crystal, symmetry, experimental value, theory, result
CrFe₄Co, P4/mmm, -, r²SCAN, energy above hull (E_hull) 114 meV atom⁻¹; cohesive energy Ec 4.46 eV atom⁻¹; Fermi-level density of states 0.67 per eV per atom; γ_band 9.54 mJ/(mol K²); D_calc 7.93 g/cm^3
Fe2PtCu, I4/mmm, -, r²SCAN, energy above hull (E_hull) 57 meV atom⁻¹; cohesive energy Ec 4.86 eV atom⁻¹; Fermi-level density of states 0.57 per eV per atom; γ_band 5.40 mJ/(mol K²); D_calc 11.92 g/cm^3; E_form (SOC) -0.130 eV atom⁻¹
Zr₂MoZn, P4/mmm, -, r²SCAN, energy above hull (E_hull) 25 meV atom⁻¹; cohesive energy Ec 4.81 eV atom⁻¹; Fermi-level density of states 0.91 per eV per atom; γ_band 8.60 mJ/(mol K²); D_calc 7.66 g/cm^3
LaNiGa₂Ge, Imm2, -, r²SCAN, energy above hull (E_hull) 84 meV atom⁻¹; cohesive energy Ec 4.24 eV atom⁻¹; Fermi-level density of states 0.26 per eV per atom; γ_band 3.10 mJ/(mol K²); D_calc 7.38 g/cm^3
Sc₆NiTe₂, P6̄2m, "Sommerfeld coefficient 60.03 mJ/(mol K²) (from 1.9 to 3 K, from the heat capacity, on a polycrystal)", r²SCAN, energy above hull (E_hull) 0.0 meV atom⁻¹; cohesive energy Ec 4.45 eV atom⁻¹; Fermi-level density of states 1.08 per eV per atom; γ_band 22.95 mJ/(mol K²); D_calc 4.97 g/cm^3; E_form (SOC) -0.738 eV atom⁻¹
MnPt₅Si, P4/mmm, -, r²SCAN, energy above hull (E_hull) 6 meV atom⁻¹; cohesive energy Ec 5.81 eV atom⁻¹; Fermi-level density of states 0.55 per eV per atom; γ_band 9.03 mJ/(mol K²); D_calc 16.48 g/cm^3; E_form (SOC) -0.593 eV atom⁻¹
KHgMn₂Cl₈, P1̄, -, r2SCAN+U+rVV10, energy above hull (E_hull) 99 meV atom⁻¹; Fermi-level density of states 0.25 per eV per atom; γ_band 7.1 mJ/(mol K²); D_calc 3.40 g/cm^3; E_form (SOC) -1.318 eV atom⁻¹
Hf2Pt2In, P4/mbm, -, r²SCAN, energy above hull (E_hull) 13 meV atom⁻¹; cohesive energy Ec 6.32 eV atom⁻¹; Fermi-level density of states 0.40 per eV per atom; γ_band 4.65 mJ/(mol K²); D_calc 14.96 g/cm^3; E_form (SOC) -1.013 eV atom⁻¹
BaRh₁₂B₆, R3̄m, -, r²SCAN, energy above hull (E_hull) 0.0 meV atom⁻¹; cohesive energy Ec 5.88 eV atom⁻¹; Fermi-level density of states 0.78 per eV per atom; γ_band 35.1 mJ/(mol K²); D_calc 9.80 g/cm^3
PdPt₅B₃, C2/m, -, r²SCAN, energy above hull (E_hull) 54 meV atom⁻¹; cohesive energy Ec 5.92 eV atom⁻¹; Fermi-level density of states 0.30 per eV per atom; γ_band 6.30 mJ/(mol K²); D_calc 15.44 g/cm^3; E_form (SOC) -0.204 eV atom⁻¹
Ni(NO₃)₃, Ima2, -, r2SCAN+U, energy above hull (E_hull) 51 meV atom⁻¹; Fermi-level density of states 0.13 per eV per atom; γ_band 3.8 mJ/(mol K²); D_calc 1.97 g/cm^3
La5Si3O, I4/mcm, -, r²SCAN, energy above hull (E_hull) 18 meV atom⁻¹; cohesive energy Ec 5.31 eV atom⁻¹; Fermi-level density of states 0.68 per eV per atom; γ_band 14.49 mJ/(mol K²); D_calc 5.61 g/cm^3
Sr₂Au₄InAl₃, P4̄m2, -, r²SCAN, energy above hull (E_hull) 21 meV atom⁻¹; cohesive energy Ec 3.72 eV atom⁻¹; Fermi-level density of states 0.43 per eV per atom; γ_band 10.1 mJ/(mol K²); D_calc 8.71 g/cm^3; E_form (SOC) -0.694 eV atom⁻¹
Ce₂SbBr₂, P3̄m1, -, r2SCAN+rVV10, energy above hull (E_hull) 6 meV atom⁻¹; cohesive energy Ec 4.63 eV atom⁻¹; Fermi-level density of states 0.73 per eV per atom; γ_band 8.65 mJ/(mol K²); D_calc 5.48 g/cm^3; E_form (SOC) -1.680 eV atom⁻¹
Zr₂Ti₂BiSb, I4mm, -, r²SCAN, energy above hull (E_hull) 5 meV atom⁻¹; cohesive energy Ec 4.81 eV atom⁻¹; Fermi-level density of states 0.45 per eV per atom; γ_band 6.36 mJ/(mol K²); D_calc 7.92 g/cm^3; E_form (SOC) -0.529 eV atom⁻¹
Mg₃CoRh₂Sn₃, P6̄2m, -, r²SCAN, energy above hull (E_hull) 72 meV atom⁻¹; cohesive energy Ec 3.71 eV atom⁻¹; Fermi-level density of states 0.42 per eV per atom; γ_band 9.00 mJ/(mol K²); D_calc 7.33 g/cm^3; E_form (SOC) -0.317 eV atom⁻¹
Zr4CoPdP2, Pm, -, r²SCAN, energy above hull (E_hull) 61 meV atom⁻¹; cohesive energy Ec 5.80 eV atom⁻¹; Fermi-level density of states 0.59 per eV per atom; γ_band 11.20 mJ/(mol K²); D_calc 7.04 g/cm^3
Y2NiRh3Ge4, P-4m2, -, r²SCAN, energy above hull (E_hull) 19 meV atom⁻¹; cohesive energy Ec 5.35 eV atom⁻¹; Fermi-level density of states 0.45 per eV per atom; γ_band 10.6 mJ/(mol K²); D_calc 8.12 g/cm^3
Y₂Rh₂Zn, Immm, -, r²SCAN, energy above hull (E_hull) 0.0 meV atom⁻¹; cohesive energy Ec 4.93 eV atom⁻¹; Fermi-level density of states 0.49 per eV per atom; γ_band 5.80 mJ/(mol K²); D_calc 7.54 g/cm^3
Pd₇AgSb₂, I4/mmm, -, r²SCAN, energy above hull (E_hull) 76 meV atom⁻¹; cohesive energy Ec 3.95 eV atom⁻¹; Fermi-level density of states 0.34 per eV per atom; γ_band 7.9 mJ/(mol K²); D_calc 10.28 g/cm^3; E_form (SOC) -0.275 eV atom⁻¹
Sr₆CuGa, Amm2, -, r²SCAN, energy above hull (E_hull) 80 meV atom⁻¹; cohesive energy Ec 2.26 eV atom⁻¹; Fermi-level density of states 0.68 per eV per atom; γ_band 12.80 mJ/(mol K²); D_calc 2.94 g/cm^3
SrScTiPt2, I-4m2, -, r²SCAN, energy above hull (E_hull) 55 meV atom⁻¹; cohesive energy Ec 5.30 eV atom⁻¹; Fermi-level density of states 0.68 per eV per atom; γ_band 8.00 mJ/(mol K²); D_calc 8.57 g/cm^3; E_form (SOC) -0.924 eV atom⁻¹
Sr₃Au₂Ga₄, C2/m, -, r²SCAN, energy above hull (E_hull) 23 meV atom⁻¹; cohesive energy Ec 3.28 eV atom⁻¹; Fermi-level density of states 0.46 per eV per atom; γ_band 9.81 mJ/(mol K²); D_calc 6.80 g/cm^3; E_form (SOC) -0.671 eV atom⁻¹
Pd₅AuIn₃, P6₃/mcm, -, r²SCAN, energy above hull (E_hull) 32 meV atom⁻¹; cohesive energy Ec 3.96 eV atom⁻¹; Fermi-level density of states 0.33 per eV per atom; γ_band 7.11 mJ/(mol K²); D_calc 11.66 g/cm^3; E_form (SOC) -0.505 eV atom⁻¹
CaPd₂Ga, P6₃/mmc, -, r²SCAN, energy above hull (E_hull) 53 meV atom⁻¹; cohesive energy Ec 4.04 eV atom⁻¹; Fermi-level density of states 0.39 per eV per atom; γ_band 3.68 mJ/(mol K²); D_calc 6.94 g/cm^3
Cu₃V₄Se₈, Cm, -, r²SCAN, energy above hull (E_hull) 72 meV atom⁻¹; cohesive energy Ec 4.10 eV atom⁻¹; Fermi-level density of states 0.20 per eV per atom; γ_band 7.2 mJ/(mol K²); D_calc 5.79 g/cm^3
Sc6PtAs2S3, C2/m, -, r²SCAN, energy above hull (E_hull) 66 meV atom⁻¹; cohesive energy Ec 5.46 eV atom⁻¹; Fermi-level density of states 0.53 per eV per atom; γ_band 14.9 mJ/(mol K²); D_calc 5.14 g/cm^3; E_form (SOC) -1.758 eV atom⁻¹
AlTiN₂, P4/mmm, -, r²SCAN, energy above hull (E_hull) 267 meV atom⁻¹; cohesive energy Ec 5.98 eV atom⁻¹; Fermi-level density of states 0.25 per eV per atom; γ_band 2.36 mJ/(mol K²); D_calc 4.74 g/cm^3
La₂Cu₃Ag, Fmmm, -, r²SCAN, energy above hull (E_hull) 20 meV atom⁻¹; cohesive energy Ec 3.94 eV atom⁻¹; Fermi-level density of states 0.59 per eV per atom; γ_band 8.34 mJ/(mol K²); D_calc 7.31 g/cm^3
Hf₂Ir₃Si, R3̄m, -, r²SCAN, energy above hull (E_hull) 65 meV atom⁻¹; cohesive energy Ec 7.44 eV atom⁻¹; Fermi-level density of states 0.44 per eV per atom; γ_band 6.18 mJ/(mol K²); D_calc 16.7 g/cm^3; E_form (SOC) -0.980 eV atom⁻¹
U₂RuGa₈, P4/mmm, -, r²SCAN, energy above hull (E_hull) 0.0 meV atom⁻¹; cohesive energy Ec 4.06 eV atom⁻¹; Fermi-level density of states 0.35 per eV per atom; γ_band 9.1 mJ/(mol K²); D_calc 9.23 g/cm^3; E_form (SOC) -0.431 eV atom⁻¹
TiMnNi2Pt2Al2, P-4m2, -, r²SCAN, energy above hull (E_hull) 24 meV atom⁻¹; cohesive energy Ec 5.23 eV atom⁻¹; Fermi-level density of states 0.59 per eV per atom; γ_band 11.12 mJ/(mol K²); D_calc 10.05 g/cm^3; E_form (SOC) -0.754 eV atom⁻¹